Calculated properties

DFT-r2SCAN gives δ-zinc dicyanoaurate an ion-clamped dielectric constant of 3.25, an ε0 − ε∞ of 0.86, a RI of 1.80, an optical anisotropy Δn of 0.080, a R (below Eg) of 0.082 and an electronic polarizability of 21.2 Å³ per formula unit.
r²SCAN+rVV10 gives C13H14N4O3S (P-1) an E(VB) − E(VB−1) of 0.00 eV.
r²SCAN+U gives MnFe(PO4)2 (Pmc21, no. 26) a magnetization M of 0.00 μB/atom.
r²SCAN+rVV10 predicts that Ba2MgAu (R3m, no. 160) has a shear modulus of 4.3 GPa, an E-modulus of 11.8 GPa, a negative ratio of transverse to axial strain of 0.38, a mass per unit volume of 5.01 g/cm^3, an incompressibility K of 14.6 GPa and a universal anisotropy index A^U of 2.2.
DFT-r2SCAN predicts that Ca2Pd3Au (R-3m, no. 166) has a Ca 3d contribution to N(EF) in states per eV per Ca atom of 0.26, a Pd 4d contribution to N(EF) in states per eV per Pd atom of 0.24 and an Au 5d contribution to N(EF) in states per eV per Au atom of 0.082.
r²SCAN+rVV10 gives a neutral Cd vacancy in MgCd4S5 (I-4) (Cd-rich) a change in net magnetic moment of 0.0 Bohr magnetons.
DFT-r2SCAN predicts that U4As3N4 (Amm2) has a magnetization M of 0.52 μB/atom.
DFT-r2SCAN predicts that Be2PO3N (P21/m, no. 11) has an E_form of -2.28 eV/atom.
DFT-HSE06 predicts that SrZn(CN2)2 (Cmcm, no. 63) has an ion-clamped dielectric constant of 3.27, a RI of 1.81, an optical anisotropy Δn of 0.515, a R (below Eg) of 0.083 and an electronic polarizability of 11.8 Å³ per formula unit.
DFT-r2SCAN gives YZnB5O10 (P21/c, no. 14) an E_form of -2.73 eV/atom.
HSE06, on the structure from r²SCAN predicts that gamma-TCP has a high-frequency dielectric constant (HSE06) of 2.93.
DFT-PBEsol gives a neutral vacancy on the indium sublattice in Ba5Pt2In (Fmmm, no. 69) (32 atoms per supercell, pure elements as reference) a formation energy of 1.23 eV.
In the lab, unstrained Rh (Fm-3m) shows a volume of 13.75 Å³/atom (diffraction). DFT-HSE06 predicts that Rh (Fm-3m) (+1.2% uniaxial strain along [111]) has a mean atomic volume of 13.6 Å3/atom.
DFT-r2SCAN predicts that 2H-molybdenum diselenide has a hole Fröhlich polaron binding energy of 1 meV and a Fröhlich polaron binding energy Ep (electron) of 1 meV.
DFT-r2SCAN gives Sr2Pd3Sb (R-3m, no. 166) an E_form of -0.76 eV/atom.
r²SCAN+rVV10 with HSE06 band edges gives phosphorus at an interstitial site in h-boron nitride (P63/mmc, no. 194) a (-/2-) defect level above the top of the valence band of 4.95 eV and a (-/2-) defect level below the bottom of the conduction band of 0.57 eV.
DFT-r2SCAN predicts that InGa3PSb3 (Amm2, no. 38) has a mass per unit volume of 5.302 g/cm^3, a mean nearest-neighbour (NN) spacing of 2.580 Å, a unit-cell edge length a of 4.295 Å, a lattice constant b of 8.607 Å, a lattice constant c of 12.20 Å and a mean Sb-site bond distance (CN = 4) of 2.684 Å.
r²SCAN+U gives Ce5C2Cl9 (P-1, no. 2) an energy above the ground-state hull of 0.0 meV per atom and a mass per unit volume of 4.45 g/cm^3.
DFT-r2SCAN gives Fe 2p in Fe5SiB2 (I4/mcm, no. 140) (reference: LaFePO, in space group 129) a binding energy with respect to EF of 707.55 eV, a core-level shift of 0.75 eV, an initial-state CLS of 0.72 eV and a core-hole screening contribution to the binding energy shift of 0.02 eV.
DFT-r2SCAN gives Sr6Ag3Fe5O10Se4 (C222, no. 21) a transport spin polarization Pt of -83 %.
DFT-r2SCAN predicts that a (101)-oriented surface of Bi2Cu2O2TeSe (P4mm, no. 99) (outermost layer Te, subsurface O, from the bulk band edges) has a surface ionization potential (IP) of 4.83 eV.
r²SCAN+rVV10 with HSE06 band edges gives the Y3TaO7(110)/SnSb2Te4(0001) heterointerface a valence-band offset (Y3TaO7 minus SnSb2Te4) of -2.84 eV and a conduction-band offset (Y3TaO7 minus SnSb2Te4) of 2.00 eV.
DFT-r2SCAN predicts that Sr2TmBiO6 (R-3, no. 148) (remark: 4f levels left out) has a calculated minimum direct energy gap of 2.98 eV, a calculated E_gap with SO coupling of 2.88 eV and a calculated lowest direct bandgap including spin-orbit interaction of 3.00 eV.
DFT-r2SCAN gives CaScRuO6 (P-31c, no. 163) a Ca 3d contribution to N(EF) in states per eV per Ca atom of 0.056, a Sc 3d contribution to N(EF) in states per eV per Sc atom of 0.058, a Ru 4d contribution to N(EF) in states per eV per Ru atom of 0.97 and an O 2p contribution to N(EF) in states per eV per O atom of 0.22.